Calculated properties

Formula & Space group & Case & experimental value & Method & Remark & Result \\
\hline
Cd2ZnS3 & Imm2 & - & - & a photodiode's simulation (drift-diffusion, with HSE06's gap and carriers and r2SCAN+rVV10's spectrum) & for evenly absorbed light, since the calculation absorbs none & saturation current density 795.6 A/cm² \\
Sr2GaSi & Amm2 & - & - & r2SCAN & metallic, and in good metals electrons carry most of the heat & bulk over shear modulus 1.30; longitudinal sound speed 4.56 km/s; transverse sound speed 2.81 km/s; mean sound speed 3.10 km/s; Debye temperature 299 K; minimum lattice thermal conductivity 0.59 W/(m K) \\
SrCaSc2O5 & C2/m & - & - & r2SCAN & - & volume 12.8 Å³ per atom \\
beta-zinc molybdenum oxide & - & - & band gap = 3.22 eV (wolframite), optical gap = 3.17 eV (at an unstated temperature, by optical absorption, on a powder of microcrystals) & HSE06 & - & theoretical least direct gap 3.57 eV; theoretical band gap with spin-orbit coupling 3.55 eV \\
Y15Si9C & P6_3mc & - & - & r2SCAN & - & elastic constant (C11) 176 GPa; elastic constant (C12) 38.1 GPa; elastic constant (C13) 41.0 GPa; elastic constant (C33) 97.0 GPa; elastic constant (C44) 53.8 GPa \\
NbCu & P4/nmm & - & - & r2SCAN & - & formation energy 0.16 eV per atom \\
C15 LaCo2 & Fd-3m & - & - & PBEsol & - & lowest optical phonon at the zone centre (negative if imaginary) 107.2 cm⁻¹ \\
amorphous tantalum silicon zirconium oxide (Si/(Ta+Si+Zr) = 0.29, Zr/(Ta+Si+Zr) = 0.13) & - & - & - & r2SCAN & a learned potential made the glass & static dielectric constant 12.940 \\
VFePt3 & C2/c & - & - & r2SCAN & - & field gradient Vzz (V) -1.58 ×10²¹ V/m²; field gradient's asymmetry (V) 0.22; quadrupole coupling size (V) 1.99 MHz; highest NQR line (V) 0.424 MHz; field gradient Vzz (Fe) 0.80 ×10²¹ V/m² \\
Bi2GeSe4 & R-3m & - & - & HSE06 + SOC & - & undoped Seebeck coefficient (a, 300 K) -115 μV/K; undoped Seebeck coefficient (a, 600 K) -58 μV/K; undoped Seebeck coefficient (a, 900 K) -30 μV/K; undoped Seebeck coefficient (c, 600 K) 224 μV/K; undoped Seebeck coefficient (c, 900 K) 324 μV/K \\
Ca3Ag2Zn & P4/mmm & (100)-oriented surface, half a layer of Ag2Zn termination above 3 Ca & - & r2SCAN & - & work function 3.34 eV \\
MoSTe on PtSeTe & - & - & - & r2SCAN+rVV10 with HSE06 band edges & - & electron barrier from the lower sheet into the upper 0.353 eV \\
Ba8Si6Bi & Pbcn & - & - & r2SCAN & - & net spin moment (with spin-orbit coupling) 0.98 μB per formula unit \\
Ba6AsSe2I3 & C2/m & - & - & r2SCAN+rVV10 & - & nearest neighbours (Ba–As) 3.21 Å; nearest neighbours (Ba–Se) 3.25 Å; nearest neighbours (Ba–I) 3.56 Å \\
Ni5P2 & P6_3cm & - & - & r2SCAN & - & electrons per atom (filled shells, Ni 3d) 8.9; band centre from the Fermi level (filled shells, Ni 3d) -2.31 eV; electrons per atom (filled shells, P 3p) 3.8; band centre from the Fermi level (filled shells, P 3p) -6.02 eV \\
TaNb2 & I4/mmm & - & - & r2SCAN & - & mean Bader charge (Ta) -0.12 e; mean Bader charge (Nb) 0.06 e \\
iron tetraboride & Pnnm & - & - & r2SCAN & - & mean Bader basin volume (Fe) 8.0 Å³; mean Bader basin volume (B) 6.9 Å³ \\
SrMgZnGa2 & I-4m2 & at 3 GPa & - & optB88-vdW & - & volume 21.0 Å³ per atom \\
Ba2YGaTe5 & Cmc2_1 & electron carriers & - & HSE06 + SOC & - & highest power factor over relaxation time (300 K) 4.0 ×10¹⁰ W/(m K² s); highest power factor over relaxation time (600 K) 10 ×10¹⁰ W/(m K² s); highest power factor over relaxation time (900 K) 17 ×10¹⁰ W/(m K² s) \\
Cs2CoVSe4 & Fddd & - & - & r2SCAN+rVV10 & - & energy above hull 0.0 meV/atom; cohesive energy 3.88 eV/atom; density 4.55 g/cm³ \\
α-VIr & Cmmm & - & - & MACE-MPA-0 (machine-learned potential) & - & formation energy -0.51 eV per atom \\
hexagonal strontium nickelate & - & +2.4% equibiaxial strain in (11-20) & - & LDA & - & theoretical band gap 1.09 eV \\
Hf2MnRu & Fm-3m & - & - & PET-OMat-S (machine-learned potential) & without LO-TO splitting & highest zone-center phonon 204 cm⁻¹ \\
Li3O & Fd-3m & - & - & r2SCAN & - & volume 14.7 Å³ per atom \\
WPd4Pt & P2/m & - & - & r2SCAN & - & states at Fermi level with spin-orbit coupling 0.71 per eV per atom \\
Ti4CNS2 & P-3m1 & - & - & r2SCAN & - & formation energy -1.59 eV per atom \\
Rb2KSnF8 & P2/m & - & - & r2SCAN & - & electron density of states mass 8.7 m_e; effective density of conduction states at 300 K 6.5e+20 per cm³; distance to the next conduction band of its spin 4.27 eV; distance to the conduction bottom of the other spin 4.05 eV; hole mass 23 m_e; hole density of states mass 14 m_e \\
ZrNiZnSi2 & I-4m2 & - & - & SevenNet-0 (machine-learned potential) & without LO-TO splitting & highest zone-center phonon 488 cm⁻¹ \\
Y2B4C & Immm & - & - & r2SCAN & - & interband ε2 (0.5 eV) 17; interband ε2 (0.75 eV) 19; interband ε2 (1 eV) 22; interband ε2 (1.25 eV) 19; interband ε2 (1.5 eV) 15; interband ε2 (2 eV) 10 \\
Ag3Sn & Pm-3m & tin-119 Mössbauer spectra & - & r2SCAN & - & isomer shift against CaSnO3 or SnO2 (Sn) 2.15 mm/s; quadrupole splitting (Sn) 0.00 mm/s \\
Rh4CuIn3 & P4/mmm & - & - & r2SCAN & - & interband ε2 (3 eV) 11; interband ε2 (5 eV) 6.1 \\
crystalline Mo3Ta/amorphous hafnium silicate interface & - & - & - & r2SCAN with HSE06 band edges & a learned potential made the glass; doubtful & hole barrier 4.334 eV \\